First-principles data

Li$_2$RbF$_3$ [I4/mmm] by DFT-r2SCAN -> average volume per atom 12.1 A^3/atom
PoSe$_2$ [P$\bar{1}$] by PET-MAD-S 1.6+D3(BJ) (machine-learned potential) -> average volume per atom 29.2 A^3/atom
O$_2$Bi$_2$F$_7$ [C2/m] by r²SCAN+rVV10 -> average volume per atom 21.3 A^3/atom
beta-OsP$_4$ by DFT-r2SCAN -> average volume per atom 15.6 A^3/atom
Mn$_9$Mo$_2$Zr [Cm] by DFT-r2SCAN -> average volume per atom 14.2 A^3/atom
LuCr4Cm3O12 [Pm] by r²SCAN+U -> average volume per atom 11.3 A^3/atom
PdNb$_2$ [I4/mcm], -1.6% (001) biaxial strain by DFT-r2SCAN -> average volume per atom 17.1 A^3/atom
Ag$_2$GeS$_3$ [Cm] by DFT-PBEsol -> average volume per atom 22.0 A^3/atom; vs experimental value: Ag2GeS3 (Cmc21): volume = 22.06 Å³/atom (diffraction)